DFT results

DFT (r2SCAN) predicts that Ca4Ni2RuC5 [C2/m] has a plasma energy ħω_p of 2.19 eV, a square root of the mean-square Fermi velocity of 2.64 ×10⁵ m/s, a resistivity–mean free path product (ρλ) of 32.3 ×10⁻¹⁶ Ω m², a smallest principal plasma frequency of 0.43 eV, a largest principal value of ωp of 3.46 eV and a product of bulk resistivity and mean free path (ρ0λ) along the optimal axis of 15.0 ×10⁻¹⁶ Ω m².
DFT (r2SCAN) predicts that Ir2O5 [C2/c] has a net magnetization of 0.00 μB per atom.
HSE06, of the electrons alone, at long wavelengths gives pyrochlore Hg2Nb2O7 an optical anisotropy Δn of 0.000 and an optical index n of 2.447.
hybrid DFT (HSE06) predicts that PtNiSi [F-43m] (on the lattice of PtPdSi) has a theoretical band gap of 0.00 eV. Measurements on unstrained PtNiSi (P-62m) find a band gap of 0 eV (metallic, no gap).
DFT (r2SCAN) predicts that BaGeP3 [Cmcm] has a theoretical band gap of 0.62 eV.
DFT (r2SCAN) gives Al2O3 [C2/c] a hole effective mass at 8° from the a* axis of 7.8 m₀, a hole effective mass mh* at 8° from [001] of 9.7 m₀ and a mh* (∥ b) of 11 m₀.
DFT (r2SCAN) predicts that BaMgAu2Si2 [P-3m1] has an E_f of -0.52 eV atom⁻¹.
DFT (r2SCAN) gives Pd7GaTe2 [I4/mmm] an average partial charge on palladium by Bader partitioning of -0.17 e, an average partial charge on gallium by Bader partitioning of 0.69 e and an average partial charge on tellurium by Bader partitioning of 0.23 e.